DFT results

Eu5Pb3 (I4/mcm), (110) surface, ending in half a plane of Eu2Pb2 over 2 Eu | r2SCAN | surface energy σ 0.79 J/m2
Sc3Zr3MnTe2 (P-62m, no. 189) | r2SCAN | Vzz at the Te nucleus -5.19 ×10²¹ V/m² | EFG asymmetry (Te) 0.06
LiRhP4O12 (C2/c, no. 15) | r2SCAN | cohesive energy 5.16 eV atom⁻¹ | calculated density 3.40 g/cc
ordered LaAg2Ga1.5Al0.5 (P-4m2, no. 115) | r2SCAN | magnitude of the Al quadrupole coupling constant 6.24 MHz | Al NQR frequency ν_NQR (highest line) 1.87 MHz
RbZn4P3 (P4/mmm, no. 123) | r2SCAN | average vibrational frequency of the rubidium atoms 66 1/cm | average vibrational frequency of the zinc atoms 126 1/cm | average vibrational frequency of the phosphorus atoms 248 1/cm
TlHfPS5 (P-1, no. 2) | r2SCAN+rVV10 | energy above the convex hull 0.0 meV/atom | cohesive energy 4.44 eV atom⁻¹ | calculated density 4.78 g/cc | formation energy per atom including spin-orbit coupling -0.919 eV atom⁻¹
Ba2AlBi2 (Ibam) | r2SCAN+rVV10 | Ba-5d N(EF) per eV per Ba atom 0.67 | Al-3p N(EF) per eV per Al atom 0.14 | Bi-6s N(EF) per eV per Bi atom 0.015 | Bi-6p N(EF) per eV per Bi atom 0.25
La2Ir3Ge (R-3m, no. 166) | r2SCAN | bare intraband plasma frequency ħω_p 4.42 eV | unscreened plasma energy (minimum over polarisation directions) 3.95 eV | lowest-energy plasmon 13.38 eV | opaque-surface solar absorptance α_sol 40 % | fraction of daylight transmitted by a 10-nm-thick film 22 % | hyperbolic window width 0.00 eV
CaAg2Sn2 (I4/mmm, no. 139) | r2SCAN | interband ε2 at 0.5 eV 26 | interband ε2 at 0.75 eV 22 | interband ε2 at 1 eV 18 | interband ε2 at 1.25 eV 11 | interband ε2 at 1.5 eV 9.9 | interband ε2 at 2 eV 12
Li3Al2CrO6 (C2/m, no. 12) | HSE06 | theoretical minimum direct energy gap 5.80 eV
Li2TeS3 (P2_1/c, no. 14) | HSE06 | optical dielectric constant 6.42 | refractive index n 2.53 | n_max − n_min 0.335 | sub-bandgap reflectance 0.188 | αel 19.0 Å³ per formula unit
Co4N (Pm-3m), +0.75% biaxial strain in the (001) plane | PBEsol | electronic DOS in a window of about ±0.2 eV centered on the Fermi energy 1.334 states/eV per atom | spin polarisation near the Fermi level -79.98 % | maximum site-projected spin moment 1.920 Bohr magnetons | strain energy 1.501 meV/atom | mean biaxial stress (tension positive) 3.747 GPa; vs lab value: Co4N (Pm-3m): ordered moment 1.75 μB (film, for Co, 17 K, polarised neutron reflectivity at 0.5 T)
AgCd2AlS4 (I-42m, no. 121), Cd on the Al site, optimal growth conditions for forming the defect | r2SCAN with HSE06 band edges (remark: further charges may be stable) | E_form at the VBM (q = +1) 1.66 eV | E_form at the VBM (q = 0) 1.32 eV | E_form at the VBM (q = -1) 1.96 eV
C19H10ClNO4 (Cc) | r2SCAN+rVV10 | magnitude of the Cl quadrupole coupling constant 69.6 MHz | Cl NQR frequency ν_NQR (highest line) 35.0 MHz
CsSrIrH6 (F-43m, no. 216) | AM05+SOC | theoretical energy gap 2.66 eV
Ca2CuAl (R3m) | r2SCAN+rVV10 | formation enthalpy -0.15 eV atom⁻¹
olivine Cd2GeO4 | HSEsol | total (electronic + ionic) dielectric constant 9.0
ordered Mg0.75Cd0.25Te (P-43m, no. 215), vacancy on the Te sublattice, optimal growth conditions for forming the defect | r2SCAN+rVV10 with HSE06 band edges | defect formation energy with EF halfway between the VBM and CBM 2.46 eV
Y2AgSi (Amm2, no. 38) | r2SCAN | ρλ along the worst axis 47.7 ×10⁻¹⁶ Ω m²
Cu3FeS8 (R-3) | r2SCAN+rVV10 | formation enthalpy -0.29 eV atom⁻¹
Mg8RhIr2 (Immm, no. 71) | r2SCAN | formation enthalpy -0.33 eV atom⁻¹
MnTaS4 (C2/m, no. 12) | r2SCAN+rVV10 | L* 68 | a* -3 | CIE 1976 b* coordinate 1 | chroma C* 3
Sr3WO6 (P2_1/c, no. 14) | r2SCAN+U | bulk modulus B0 117 GPa
AcSbS (P4/nmm) | r2SCAN+rVV10 | Ac 6d orbital occupancy per atom 1.9 | Ac 5f orbital occupancy per atom 0.4 | centroid of the occupied Ac 5f PDOS (EF = 0) -2.82 eV | Sb 5s orbital occupancy per atom 1.6 | centroid of the occupied Sb 5s PDOS (EF = 0) -9.05 eV | Sb 5p orbital occupancy per atom 3.3
Sr5TaN4F2 (Amm2, no. 38) | r2SCAN | second-order elastic constant C44 18.9 GPa | second-order elastic constant C55 25.9 GPa | second-order elastic constant C66 31.1 GPa
BaMn2O4 (P2_1/m, no. 11) | r2SCAN+U | bulk modulus B0 99 GPa
Ti10GaSb5 (I422, no. 97) | r2SCAN | Ga–Sb nearest-neighbor distance 2.64 Å | nearest-neighbour Ti–Ti distance 2.64 Å | Ti–Sb nearest-neighbor distance 2.76 Å | Ti–Ga nearest-neighbor distance 2.77 Å
Ba2PbCaSe3S (P1, no. 1) | PET-MAD-S 1.6 (machine-learned potential) | polycrystalline shear modulus in the Voigt-Reuss-Hill approximation 27.42 GPa | E_VRH 68.63 GPa | max. Γ phonon freq. (computed cell) 198.9 1/cm | isotropic Poisson ratio (VRH) 0.251 | polycrystalline longitudinal elastic wave velocity vl 3.957 km s⁻¹ | S-wave velocity of the polycrystalline material 2.280 km s⁻¹
Hf3Se4Te2 (C2/m, no. 12), free-standing 2D crystal, thickness of 2 layers | HSE06+D3 | cleaving energy 0.26 J/m2
Mn3Ge (Pmmn, no. 59) | r2SCAN | Mn root mean square displacement (1D RMSD) at 298 K 0.082 Å | Ge root mean square displacement (1D RMSD) at 298 K 0.076 Å
Mn3B4 (Immm, no. 71), calculated at 300 K | r2SCAN | phonon frequency below which 50% of the heat is carried 132 1/cm | phonon frequency below which 90% of the heat is carried 203 1/cm
Ca2Pd2Al (C2/c, no. 15) | r2SCAN | Ca-3d N(EF) per eV per Ca atom 0.18 | Pd-4d N(EF) per eV per Pd atom 0.091 | Al-3p N(EF) per eV per Al atom 0.56